DFT results

B1WC predicts that ordered CsK0.5Rb0.5AgP in Pm, monoclinic has a computed band gap of 1.88 eV.
HSE06 gives ordered Mg0.5Cd0.5S in Pna21, orthorhombic a computed band gap of 3.33 eV.
HSE06 gives ZnPbSn2P3Sb in P1 a computed band gap of 0.46 eV.
HSE06 gives BiMgF5 in C2/c a computed band gap of 6.46 eV.
HSE06 gives O5P2 in P41212, tetragonal a computed band gap of 6.32 eV. When O5P2 (amorphous) is measured, the optical gap is 8.6 eV (UV absorption edge).
LDA predicts that Ba3ZnTaNbO9 in P3m1 (on the lattice of Sr3ZnTaNbO9) has a computed band gap of 3.16 eV.
HISS predicts that RbMg4SbBi2 in P4/mmm (on the lattice of CsMg4SbBi2) has a computed band gap of 1.54 eV.
HSE06 predicts that the (010) surface of EuH2 in Pnma (5.4 Å film) has a computed band gap of 1.28 eV. When bulk EuH2 (Pnma) is measured, the band gap is 1.85 eV (optical absorption).
r²SCAN+rVV10 predicts that Sr2AuGaP in P21/m has a computed band gap of 0.00 eV.
HSE06 predicts that PrRbSiTe4 in P21/m, monoclinic (remark: 4f levels left out) has a computed band gap of 1.56 eV.
r2SCAN predicts that Au2BiInSbSn in P-4m2, tetragonal has a computed band gap of 0.00 eV.
r²SCAN+D4 predicts that CuLiS in F-43m, cubic has a computed band gap of 1.42 eV. Measurements on CuLiS (phase not stated) find an optical gap of 2.5 eV (assuming forbidden direct transition, sputtered film, optical transmission and reflection).
HSE06 gives HfSe3Tl2 in P21/m, monoclinic a computed band gap of 1.25 eV.
HSE06+D3 gives AuCl4Rb in C2/c, monoclinic a computed band gap of 3.27 eV. In experiments on AuCl4Rb (C2/c), the optical gap is 2.37 eV (layered ABX4 type, monoclinic, powder absorption spectroscopy).
HSE06 gives HfNbCoSi2 in I-4m2 a computed band gap of 0.00 eV.
rVV10 predicts that Mg7Zn in P-6m2 (+1% uniaxial strain along [1-100]) has a computed band gap of 0.00 eV.
TASK gives 2H-LiNbSe2 in P63/mmc, hexagonal a computed band gap of 0.97 eV.
HSE06 predicts that La2TeS2 in P-3m1 has a computed band gap of 2.60 eV.
HSE06 predicts that ordered AgIn0.5Al0.5O2 in P-3m1, trigonal has a computed band gap of 2.04 eV.
HSE06 gives Si4SnGe3 in P1 a computed band gap of 0.98 eV.
optB88-vdW predicts that Pb2HgS2Cl2 in C2/m (+1% biaxial strain in the (001) plane) has a computed band gap of 2.24 eV.
HSE06 predicts that STeW in F-43m, cubic has a computed band gap of 0.00 eV.
PBEsol gives C2CoLa in P4/nmm, tetragonal a computed band gap of 0.00 eV.
AM05 gives Hf2N4Sc3 in R-3m, rhombohedral a computed band gap of 0.00 eV.
HSE06 predicts that B4TaZr in P6/mmm, hexagonal ((1+1) SL) has a computed band gap of 0.00 eV.
HSE06 gives C11H7ClN4O in P-1, triclinic a computed band gap of 3.30 eV.
HSEsol predicts that a sheet of Ca2MnI6 in P-31m (1 layer) has a computed band gap of 4.19 eV.
r2SCAN predicts that ordered Ta0.5Nb1.5P3O12 in R3, rhombohedral has a computed band gap of 0.20 eV.
HSE06 predicts that Cs3Sr2CaBr9 in P-3m1 has a computed band gap of 5.52 eV.
rMGGAC predicts that CaGeSe2 in R-3m, rhombohedral (remark: doubtful: the run may have ended in a false, metastable or unconverged electronic or spin state) has a computed band gap of 2.09 eV.
HSE06 gives tetragonal O3SrTi a computed band gap of 3.39 eV. When it is measured, the band gap is 3.22 eV (perovskite, single crystal, 8 K, photoluminescence).
HSE06 predicts that Cu2F3 in Imm2, orthorhombic has a computed band gap of 0.00 eV.